Simulation summary

| Compound | Symmetry | Case | Method | Result | observed |
|---|---|---|---|---|---|
| YbMnGe | Pnma | - | r2SCAN meta-GGA | ρλ figure of merit along the worst transport axis 89.1 ×10⁻¹⁶ Ω m² | - |
| chalcopyrite AgAlS2 | - | - | HSE06 hybrid DFT | computed smallest direct gap 3.16 eV; computed band-gap energy (incl. SOC) 3.15 eV | band gap 3.13 eV (chalcopyrite), band gap 3.13 eV (single crystal, room-temperature gap) |
| half-Heusler CdLiSb | - | - | r2SCAN+rVV10 | Li root mean square displacement (1D RMSD) at 0 K 0.102 Å; Cd root mean square displacement (1D RMSD) at 0 K 0.046 Å; Sb root mean square displacement (1D RMSD) at 0 K 0.040 Å | - |
| tetragonal Zn3As2 (zinc arsenide) | P42/nmc | - | HSE06 hybrid DFT | computed bandgap energy 0.6 eV | Zn3As2 (α): band gap 0.93 eV (298 K) |
| tetragonal Sc-Co compound Sc2Co | I4/mcm | (211) surface plane | r2SCAN meta-GGA | surface energy 1.1 J/m² | - |
| orthorhombic Ti3W2MoB4 (titanium tungsten molybdenum boride) | Amm2 | - | r2SCAN meta-GGA | DOS at the Fermi level (SOC included) 0.32 per eV per atom | - |
| Pbam Ca2SnO4(010) on Fd-3m Si(100), fit 3 | - | - | r2SCAN+rVV10 with HSE06 band edges | valence band offset (Ca2SnO4 relative to Si) -3.81 eV; conduction band offset (Ca2SnO4 relative to Si) -0.455 eV | - |
| HfAgNiCu | Pmmm | on the lattice of HfRhNiCu | HSE06 hybrid DFT | net magnetization 0.3 μB per atom | - |
| CrBr3 | P63/mcm | - | r2SCAN+U+rVV10 | V/N 28 Å3/atom | CrBr3 (R-3): volume 25.74 Å³/atom (diffraction) |
| ZrRuPdIn | F-43m | - | r2SCAN meta-GGA | reflectivity for light of wavelength 450 nm 50 %; reflectivity for light of wavelength 550 nm 47 %; reflectivity for light of wavelength 633 nm 46 %; reflectivity for light of wavelength 650 nm 47 % | - |
| HfZrO4 (hafnium zirconium oxide) | Pc | scandium substituting for hafnium (ScHf), ordered alloy structure | HSE06 hybrid DFT | total magnetisation (charge state 0) 1 μB; total magnetisation (charge state -1) 0 μB | - |
| rhombohedral Cs4HgP2 (cesium mercury phosphide) | R-3m | - | PET-OMAD-S (machine-learned potential) | C44 4.49 GPa; ν_VRH 0.315; speed of sound (longitudinal, polycrystalline) 2.292 km/s; polycrystalline transverse sound velocity 1.190 km/s; Debye temperature from elastic constants 113.3 K | - |